crystal  space group  case  method  remark  result  measured
TaCa₂Na₃O₆  Fddd, orthorhombic  -  HSE06  -  computed band gap 5.93 eV  -
Al2Ga2N2PAs  Fmm2  -  LDA  doubtful: it includes the strain energy of another functional's geometry  formation energy -0.55 eV per atom  -
In₂PTe  P4/mmm, tetragonal  -  WC  -  density of states within about 0.4 eV of the Fermi level 0.305 states/eV per atom  -
TiGaTl₂Cl₆  P1̄, triclinic  -  r²SCAN+U+rVV10  -  field gradient Vzz (Ti) 8.41 ×10²¹ V/m²; field gradient's asymmetry (Ti) 0.26; quadrupole coupling size (Ti) 50.2 MHz; highest NQR line (Ti) 10.7 MHz  -
TiTe  P4/nmm  sheet, 4 layers  r²SCAN+D3(BJ)  -  cleavage energy 0.69 J/m²  -
Ga₂Co₃Mo  P4/mmm, tetragonal  -  r2SCAN  metallic, and in good metals electrons carry most of the heat  bulk over shear modulus 1.77; longitudinal sound speed 5.70 km/s; transverse sound speed 3.23 km/s; mean sound speed 3.60 km/s; Debye temperature 465 K; minimum lattice thermal conductivity 1.3 W/(m K)  -
C8H6Br3NO  Pca21  -  r²SCAN+rVV10  -  field gradient Vzz (O) -14.3 ×10²¹ V/m²; field gradient's asymmetry (O) 0.30; quadrupole coupling size (O) 8.86 MHz; highest NQR line (O) 2.61 MHz; field gradient Vzz (N) -6.99 ×10²¹ V/m²; field gradient's asymmetry (N) 0.41  -
GdTeO₃Br  Pnma, orthorhombic  -  r²SCAN shifted to the HSE06 gap  -  onset of direct absorption at 1 per μm 4.97 eV; computed onset above band gap 0.02 eV; onset of direct absorption at 10 per μm 5.02 eV; direct absorption at 589 nm 0.00 per μm; efficiency of an ideal solar cell 0.5 μm thick by direct absorption 0.0 %  -
BaLaCuTe3  Pnma  at 300 K  r²SCAN+rVV10  -  cubic forces at classical thermal displacements percent of harmonic 22; four phonon percent of heat carrying phonons scattering 11; tunnelling percent of conductivity 15  -
Pt₄CaP₂  P4₂/mnm, tetragonal  -  r2SCAN  -  electrons per atom (filled shells, Pt 5d) 8.9; band centre from the Fermi level (filled shells, Pt 5d) -3.88 eV; electrons per atom (filled shells, P 3p) 3.7; band centre from the Fermi level (filled shells, P 3p) -5.55 eV  -
anti-Th3P4-type Y₄Sb₃  -  -  r²SCAN+rVV10  -  site moments (Y) 0.30 μB; site moments (Sb) -0.03 μB  -
wurtzite-stannite ZnCu₂SiS₄  -  [010] axis strained uniaxially by +4.5%  LDA  -  computed smallest direct gap 1.291 eV  unstrained ZnCu2SiS4 (wurtz-stannite, Pmn21): smallest direct gap 3.39 eV (single crystal, E perpendicular to c, extrapolated to 0 K, piezoreflectance)
TbO(OH)  P21/m  -  r2SCAN  -  electrons per atom (filled shells, Tb 5d) 1.2; band centre from the valence band top (filled shells, Tb 5d) -2.28 eV; electrons per atom (filled shells, O 2p) 4.9; band centre from the valence band top (filled shells, O 2p) -2.08 eV; electrons per atom (filled shells, H 1s) 0.3; band centre from the valence band top (filled shells, H 1s) -5.83 eV  -
RhRu₃Hf₄  I4/mmm, tetragonal  -  r2SCAN  metallic, and in good metals electrons carry most of the heat  bulk over shear modulus 2.42; longitudinal sound speed 4.78 km/s; transverse sound speed 2.47 km/s; mean sound speed 2.76 km/s; Debye temperature 320 K; minimum lattice thermal conductivity 0.82 W/(m K)  -
Ag2HgGeTeS3  Cm  -  r²SCAN+rVV10  -  elastic constant (C11) 87.3 GPa; elastic constant (C12) 27.8 GPa; elastic constant (C13) 45.4 GPa; elastic constant (C22) 69.5 GPa; elastic constant (C23) 39.0 GPa; elastic constant (C33) 61.6 GPa  -
Mg₃As₂O₈  P2₁/c, monoclinic  -  r2SCAN  -  elastic constant (C44) 41.9 GPa; elastic constant (C55) 33.2 GPa; elastic constant (C66) 36.4 GPa; elastic constant (C15) 0.3 GPa; elastic constant (C25) -1.4 GPa; elastic constant (C35) -11.7 GPa  -
Ga₂Co₂Sr  I4/mmm, tetragonal  -  r2SCAN  -  shear modulus 37.0 GPa; Young's modulus 90.8 GPa; Poisson ratio 0.23; density 6.23 g/cm³; hydrostatic bulk modulus 54.1 GPa; universal anisotropy index 0.84  -
CeLi₃Sb₂  P3̄m1, trigonal  evaluated at temperature T = 300 K  r2SCAN  -  cubic forces at classical thermal displacements percent of harmonic 20; four phonon percent of heat carrying phonons scattering 17; tunnelling percent of conductivity 3  -
tetragonal MgF₂ (101) surface  -  terminated by F over Mg  r2SCAN  -  outer atoms move out from slab middle (F) -0.04 Å  -
L12 Co₃Ta  Pm3̄m, cubic  -  r2SCAN  -  net magnetic moment 0.46 μB per atom  -
amorphous Ni59Zr34Cu7  -  -  r2SCAN  a learned potential made the glass; this method failed its lab check  total thermal conductivity (100 K) 2.00 W/(m K); total thermal conductivity (150 K) 2.82 W/(m K); total thermal conductivity (200 K) 3.58 W/(m K); total thermal conductivity (250 K) 4.33 W/(m K); total thermal conductivity (400 K) 6.55 W/(m K); total thermal conductivity (500 K) 8.04 W/(m K)  -
Ga₅Sc₄Si₃  Cm, monoclinic  -  HISS  -  volume 17.6 Å³ per atom  -
Al₅Mo  R32, rhombohedral  -  LDA  -  volume 14.9 Å³ per atom  Al5Mo (R-3c): volume 15.47 Å³/atom (diffraction)
BaSb₂F₈  C2/m, monoclinic  -  r²SCAN+rVV10  -  energy above hull 43 meV/atom; cohesive energy 4.33 eV/atom; density 5.22 g/cm³; formation energy with spin-orbit coupling -2.968 eV/atom  -